Compound	Space group	System	Theory	V/N [A^3/atom]	expt.
Al2Ge2O7	No. 12	-	HSE06	10.7	Al2Ge2O7 (C2/c): volume 11.39 Å³/atom (diffraction)
hcp yttrium	No. 194	at p = 4 GPa	PET-OMAD-S (machine-learned potential)	28.4	Y (P63/mmc) at ambient pressure: volume 33.18 Å³/atom (diffraction)
rocksalt silver monobromide	No. 225	at p = 2 GPa	PBE+D3(BJ)	23.0	AgBr (Fm-3m) at ambient pressure: volume 24.04 Å³/atom (diffraction)
LuCoF6	No. 2	-	r²SCAN+U	14.4	-
FeTlAs	No. 123	-	r2SCAN	22.3	-
Mo	Im-3m	+3% uniaxial strain along [111]	revPBE	16.1	unstrained Mo (Im-3m): volume 15.59 Å³/atom (diffraction)
HfZrCN	No. 156	-	LDA	11.8	-
ordered Sc0.5In0.5N	No. 160	-	PBEsol	14.7	-
MoAlSi	P3212	-	r2SCAN	14.2	-
SnCdSe2	No. 166	-	PBEsol	24.4	-
CsAgPb3	I-4m2	-	LDA	32.0	-
CdNi3Mn6F20	No. 3	-	r²SCAN+U	12.5	-
arsenopyrite-type RuSbTe	P21/c	-	r2SCAN	22.4	-
β-brass (CuZn)	-	-	r2SCAN	12.4	volume 12.77 Å³/atom (diffraction)
Ce2SbH3	No. 164	-	r2SCAN	17.7	-
Gd3Mg8Bi8	No. 166	-	r²SCAN+rVV10	28.9	-
3C-carborundum	No. 216	uniaxially strained by +2.4% along [110]	GFN1-xTB (tight binding)	11.4	unstrained SiC (F-43m): volume 10.35 Å³/atom (diffraction)
AgWO3	No. 221	-	r2SCAN	11.8	-
rocksalt lanthanum monoselenide	-	-	PET-OMAD-S (machine-learned potential)	27.3	volume 27.60 Å³/atom (diffraction)
RuP4	P21/c	-	r²SCAN+rVV10	15.6	RuP4 (P-1): volume 15.44 Å³/atom (diffraction)
UNSe	No. 129	-	PBE	17.1	-
SrPS3	No. 14	-	r2SCAN	24.2	-
spinel cadmium indium selenide	-	-	HSE06	26.7	-
ordered Ga0.5Al0.5As0.5P0.5	No. 25	at p = 1.5 GPa	GFN1-xTB (tight binding)	21.7	-
TaS2Cl2	No. 12	-	PBE	26.7	-
RbSbCl2F2	No. 11	-	r2SCAN	25.6	-
AgCNO	No. 63	-	r²SCAN+rVV10	14.3	-
YAlNAs	P3m1	-	PBEsol	20.0	-
Sc2TiPt5	No. 123	-	PBE	16.4	-
Nb2NiSi2	No. 8	-	r2SCAN	14.5	-
Hf2ZrC2N	No. 164	-	PBE	12.5	-
Ti2W3Ru3	No. 123	-	r2SCAN	14.9	-